DFT results

formula & symmetry & system & expt. & functional & volume [Å³ per atom] \\
\hline
Sc$_5$CSe$_5$ & C2/m & - & - & r²SCAN & 20.3 \\
SrMoS$_4$ & I4$_1$/amd & - & - & PBEsol & 28.1 \\
palladium monotelluride (PdTe) & R3m & - & PdTe (P63/mmc): volume = 21.17 Å³/atom (diffraction) & r²SCAN & 22.7 \\
Ra$_3$Si$_2$B$_6$O$_{16}$ & P$\bar{1}$ & - & - & r²SCAN & 12.0 \\
Ca$_2$PdPt$_3$Ge$_4$ & P$\bar{4}$m2 & - & - & r²SCAN & 18.8 \\
Na$_2$HgTe & Fm$\bar{3}$m & - & - & r²SCAN+rVV10 & 26.7 \\
SiSeSF$_5$ & Cm & - & - & r²SCAN+D3(BJ) & 15.0 \\
Sr3Ga2O6 & Pbcn & - & - & r²SCAN & 18.2 \\
Zr$_{10}$Sb$_7$ & Pmma & no spin & - & r²SCAN & 22.4 \\
CoRhMnSn & Fm-3m & random alloy & - & r²SCAN & 14.4 \\
VPd$_9$Bi$_2$ & P4/mmm & - & - & r²SCAN & 16.4 \\
Ca$_2$LaTaO$_6$ & R$\bar{3}$ & - & - & optB88-vdW & 14.6 \\
PbMn2SnO8 & Cmmm & - & - & r²SCAN+U & 11.1 \\
ScRuRhAl & Pmmm & - & - & r²SCAN & 14.7 \\
Sc$_4$AgAu$_5$ & P4/mmm & - & - & r²SCAN & 18.9 \\
AgGeSeS$_2$ & C2/m & - & - & r²SCAN+rVV10 & 23.1 \\
NaW4Si8N16 & P-6m2 & - & - & r²SCAN & 11.3 \\
Nb2IrGa3 & P63/mmc & - & - & r²SCAN & 15.3 \\
Ta$_2$WB$_4$ & Immm & - & - & SevenNet-l3i5 (machine-learned potential) & 10.2 \\
CuPt-ordered GaAlAs$_2$ & - & - & - & r²SCANh & 22.7 \\
W$_3$Mn$_{20}$C$_6$ & R$\bar{3}$m & - & - & r²SCAN & 10.8 \\
CdGaSbS & R3m & - & - & r²SCAN+rVV10 & 26.8 \\
InGa$_4$N$_2$As$_3$ & R3m & - & - & r²SCAN & 19.0 \\
TiAuGa$_2$ & Cmcm & - & - & r²SCAN & 16.3 \\
Zr6CuSn & Pm-3 & +2% uniaxial strain along [111] & - & r²SCAN & 21.4 \\
L12 Pd3Sn & Pm-3m & -1.5% biaxial strain in the (111) plane & unstrained Pd3Sn (Pm-3m): volume = 15.71 Å³/atom (diffraction) & LDA & 15.0 \\
Ti2NbAl5 & Pmm2 & - & - & PBEsol & 15.7 \\
Ba$_3$BiAs & Cmcm & - & - & r²SCAN+rVV10 & 43.5 \\
LaIn & P4/mmm & - & - & r²SCAN & 30.6 \\
La2AlGaO6 & R-3 & - & - & r²SCAN & 11.3 \\
In$_5$As$_4$Sb & I$\bar{4}$m2 & +1.6% uniaxial strain along [001] & - & WC & 29.9 \\
Be$_5$Pt & F$\bar{4}$3m & - & - & PET-OMat-S (machine-learned potential) & 8.9 \\